evGW0 from r2SCAN gives orthorhombic indium monosulfide an E_g^dir (evGW₀) of 2.60 eV. As measured, InS (Pnnm) has a smallest direct gap of 2.58 eV (orthorhombic, single crystal, 10 K, optical absorption).
evGW0 from r2SCAN predicts that Ga2O6Sr3 [I4/mmm] has an E_g^dir (evGW₀) of 4.40 eV.
evGW0 from r2SCAN gives ZnGaPS [R3m] an E_g^dir (evGW₀) of 3.10 eV.